DFT results

We ran r2SCAN+SOC on Cr2FeKO8 (#12) and found that its MCA constant is 0.058 MJ/m³. We ran r2SCAN+SOC on TaCr2B6 (P6/mmm) and found that its MCA constant is 1.54 MJ/m³ and its magnetocrystalline anisotropy energy is 0.36 meV per magnetic atom. As measured, CrI3 (R-3) has a saturation magnetisation of 0.269 T (BiI3 type). As measured, CrI3 (P3112) has a magnetic anisotropy constant of 0.31 MJ/m³ (1.5 K, K1). We ran r2SCAN+SOC on CrI3 (R-3) and found that its MCA constant is 0.39 MJ/m³, its magnetocrystalline anisotropy energy is 0.34 meV per magnetic atom, its magnetic anisotropy field HK is 3.9 T, its dimensionless magnetic hardness (κ) is 2.77, its theoretical limit of the magnetic energy product (BH)_max is 13 kJ/m³ and its μ₀M_spin is 0.25 T. We ran r2SCAN+SOC on FeMn3 (#123) and found that its MCA constant is -1.55 MJ/m³, its magnetocrystalline anisotropy energy is -0.13 meV per magnetic atom and its μ₀M_spin is 1.10 T. We ran r2SCAN+SOC on Zr6CrSi2 (P-62m) and found that its MCA constant is -0.087 MJ/m³ and its magnetocrystalline anisotropy energy is -0.098 meV per magnetic atom. We ran r2SCAN+SOC on Rh2CoV (#123) and found that its MCA constant is -1.80 MJ/m³, its magnetocrystalline anisotropy energy is -0.29 meV per magnetic atom and its μ₀M_spin is 0.35 T. When TaFeIrAl (F-43m) is calculated with r2SCAN+SOC, the MCA constant is -3.62 MJ/m³ and the magnetocrystalline anisotropy energy is -1.3 meV per magnetic atom. We ran r2SCAN+SOC on Y166 (YMn6Sn6) (#191) and found that its MCA constant is -0.76 MJ/m³, its magnetocrystalline anisotropy energy is -0.20 meV per magnetic atom and its μ₀M_spin is 0.95 T. When ZnIrNiFe (#119) is calculated with r2SCAN+SOC, the MCA constant is 3.15 MJ/m³, the magnetocrystalline anisotropy energy is 0.50 meV per magnetic atom, the magnetic anisotropy field HK is 8.0 T, the dimensionless magnetic hardness (κ) is 2.02, the theoretical limit of the magnetic energy product (BH)_max is 194 kJ/m³ and the μ₀M_spin is 0.99 T. We ran r2SCAN+SOC on InFe2BiO6 (#146) and found that its MCA constant is -0.30 MJ/m³ and its magnetocrystalline anisotropy energy is -0.11 meV per magnetic atom. In experiments on Ni0.75Pd0.25 (alloy, Fm-3m), the saturation moment per atom is 0.59 μB. When PdNi3 (#139) is calculated with r2SCAN+SOC, the MCA constant is 0.20 MJ/m³, the magnetocrystalline anisotropy energy is 0.020 meV per magnetic atom, the magnetic anisotropy field HK is 0.76 T, the dimensionless magnetic hardness (κ) is 0.75, the theoretical limit of the magnetic energy product (BH)_max is 90 kJ/m³ and the μ₀M_spin is 0.67 T. In experiments on MnB (Pnma), the saturation moment per atom is 0.96 μB (0 K). We ran r2SCAN+SOC on manganese monoboride (MnB) (#141) and found that its MCA constant is -0.52 MJ/m³, its magnetocrystalline anisotropy energy is -0.055 meV per magnetic atom and its μ₀M_spin is 1.52 T. We ran r2SCAN+SOC on Ni6Ir2Si (C2/m) and found that its MCA constant is 4.73 MJ/m³, its magnetocrystalline anisotropy energy is 0.51 meV per magnetic atom, its magnetic anisotropy field HK is 26 T, its dimensionless magnetic hardness (κ) is 5.25, its theoretical limit of the magnetic energy product (BH)_max is 43 kJ/m³ and its μ₀M_spin is 0.46 T. When GaPtRhMn (#119) is calculated with r2SCAN+SOC, the MCA constant is 3.30 MJ/m³ and the magnetocrystalline anisotropy energy is 1.2 meV per magnetic atom. We ran r2SCAN+SOC on K3Sr2RuO6 (C2/m) and found that its MCA constant is 0.26 MJ/m³ and its magnetocrystalline anisotropy energy is 0.31 meV per magnetic atom. We ran r2SCAN+SOC on RuNi4Ca2Ge3 (#115) and found that its MCA constant is -0.58 MJ/m³ and its magnetocrystalline anisotropy energy is -0.58 meV per magnetic atom. We ran r2SCAN+SOC on Zn2Rh4NiHf (#123) and found that its MCA constant is -0.26 MJ/m³, its magnetocrystalline anisotropy energy is -0.18 meV per magnetic atom and its μ₀M_spin is 0.23 T. We ran r2SCAN+SOC on Al3Mn2V3 (#71) and found that its MCA constant is 0.20 MJ/m³, its magnetocrystalline anisotropy energy is 0.029 meV per magnetic atom, its magnetic anisotropy field HK is 1.2 T, its dimensionless magnetic hardness (κ) is 1.21, its theoretical limit of the magnetic energy product (BH)_max is 35 kJ/m³ and its μ₀M_spin is 0.42 T. When PtNi14Mn (#38) is calculated with r2SCAN+SOC, the MCA constant is 0.045 MJ/m³, the magnetocrystalline anisotropy energy is 0.0033 meV per magnetic atom and the μ₀M_spin is 0.94 T. We ran r2SCAN+SOC on AuPd6Cr2 (#69) and found that its MCA constant is 1.03 MJ/m³ and its magnetocrystalline anisotropy energy is 0.44 meV per magnetic atom. We ran r2SCAN+SOC on RuVTi2 (#123) and found that its MCA constant is 0.17 MJ/m³ and its magnetocrystalline anisotropy energy is 0.063 meV per magnetic atom. We ran r2SCAN+SOC on MoTlNaBr6 (#163) and found that its MCA constant is 0.053 MJ/m³ and its magnetocrystalline anisotropy energy is 0.089 meV per magnetic atom. We ran r2SCAN+SOC on Pt2CrNb (#123) and found that its MCA constant is -3.35 MJ/m³, its magnetocrystalline anisotropy energy is -1.3 meV per magnetic atom and its μ₀M_spin is 0.38 T. When MnMgF4 (#15) is calculated with r2SCAN+SOC, the MCA constant is 0.14 MJ/m³ and the magnetocrystalline anisotropy energy is 0.058 meV per magnetic atom.